First-principles data

trigonal zinc thorium nitride ZnThN2 (P3m1) by HSE06+D3 -> formation energy -0.96 eV per atom
CdMnO2 (P4/mmm) by r2SCAN+U -> density 6.81 g/cm³, energy above competing phases 47 meV/atom
hexagonal cesium lutetium oxide CsLuO2 (P63/mmc), carriers: electrons by PBEsol, with the gap widened to HSE06's -> electronic permittivity with the gap widened to HSE06's 3.8, static permittivity with the gap widened to HSE06's 20.2
sudburyite (PdSb) (P63/mmc), +3% biaxial strain in the (0001) plane by PET-OMAD-S (machine-learned potential) -> energy relative to the unstrained cell 15.46 meV/atom, mean in-plane stress, positive in tension 4.041 GPa
Sr2BiSbO6 (R-3) by r2SCAN -> density 6.75 g/cm³, energy above competing phases 19 meV/atom, cohesive energy 4.77 eV/atom
cubic cobalt nickel arsenide CoNiAs (F-43m) by r2SCAN -> formation energy -0.13 eV per atom
orthorhombic Rh-Ir-Pt-Cu compound Rh2IrPt4Cu2 (Immm), wavelength: 633, thickness: 10 by PBEsol -> mean absorption of a small sphere in water from 700 to 1350 nm 2.0 μm² per μm³, mean ε2 of the transitions between bands from 800 to 2500 nm 91.2
Li2CN2 (I4/mmm), +1% uniaxial strain along [001] by HSE06@PBE -> calculated band gap 4.85 eV
cubic lead indium telluride Pb3InTe4 (Pm-3m) by r2SCAN+rVV10 -> magnetic moment 0.00 μB per atom
CuGaI4 (I-4) by r2SCAN+rVV10 -> volume 35.2 Å³ per atom; vs lab value: volume 35.91 Å³/atom (diffraction)
rhombohedral lead cadmium telluride Pb3CdTe4 (R-3m) by PBEsol (remark: doubtful: the gap is so narrow that the bands may be inverted) -> electron effective mass 0.13 electron masses
LaNiBH (P4/nmm) by r2SCAN+rVV10 -> formation energy -0.51 eV per atom
tetragonal Al-Cu compound AlCu (P4/mmm) by PBEsol -> density of states within about 0.2 eV of the Fermi level 0.297 states/eV per atom, Drude plasma energy (mean over directions) 7.870 eV, Drude plasma energy (in the basal plane) 7.357 eV, Drude plasma energy (along c) 8.806 eV, resistivity times mean free path, ρλ (mean over directions) 8.580 10⁻¹⁶ Ω m², resistivity times mean free path, ρλ (in the basal plane) 9.705 10⁻¹⁶ Ω m²
orthorhombic Tl2SiAs2 (Ibam) by r2SCAN+rVV10 -> density 7.25 g/cm³, cohesive energy 3.14 eV/atom, states at Fermi level 0.164 per eV per atom
bct indium, at 0.5 GPa by PBEsol -> density 7.531 g/cm³, change in volume -1.091 %; vs lab value: In (distorted ccp, I4/mmm) at ambient pressure: density 7.31 g/cm³
orthorhombic Ta-V-Ru compound Ta3VRu2 (Cmmm) by r2SCAN+rVV10 -> volume 15.4 Å³ per atom